First-principles data

* Ti2Sm2O5S2 (I4/mmm): HSEsol formation energy -3.16 eV/atom
* Cu2Na2Si4O11 (P-1): r2SCAN+U formation energy -2.48 eV/atom
* AuI7 (P-1): r2SCAN+rVV10 formation energy -0.01 eV/atom
* ZnHg2Se3 (Cc): r2SCAN+rVV10 formation energy -0.42 eV/atom
* Hf4CN3 (I4/mmm): r2SCAN formation energy -1.75 eV/atom
* Mn4NbHf (F-43m): r2SCAN formation energy -0.08 eV/atom
* β-Nb2N: r2SCAN formation energy -1.06 eV/atom; vs experimental value: formation enthalpy = -255.6 kJ/mol (298.15 K, combustion bomb calorimetry)
* ZrSn4STe9 (Cm): rVV10 formation energy -0.28 eV/atom
* ZnIrBr6 (P3): r2SCAN formation energy -0.62 eV/atom
* PbFe12O19 (P63/mmc): revPBE+D3 (remark: D3 may have made this false) formation energy -1.21 eV/atom
* H2TeCl6 (C2/c): r2SCAN+rVV10 formation energy -0.71 eV/atom
* Rb3ClI2 (P-3m1): PBEsol+D3 formation energy -2.03 eV/atom